NbMn₁₂ (I4̄m2, no. 119) was studied in r²SCAN, where its orbital-resolved DOS at EF for Nb 4d (eV⁻¹ per Nb atom) equals 0.81 and its orbital-resolved DOS at EF for Mn 3d (eV⁻¹ per Mn atom) equals 0.26.
Within vdW-DF-cx, cubic BaTiO₃ (Pm3̄m, no. 221) is found to have a mean atomic volume of 12.6 Å3/atom. Measurements on it find a volume of 12.89 Å³/atom (diffraction).
Within r²SCAN, Fe2CoNi3 (Cmmm) is found to have a stiffness coefficient c44 of 116 GPa, a stiffness coefficient c55 of 127 GPa and a stiffness coefficient c66 of 168 GPa.
Within r2SCAN+rVV10, P42/nmc ZrO2(001) on I-42d SiO2(110) is found to have a minimum interfacial distance of 1.64 Å and an interface dipole potential of -1.08 eV.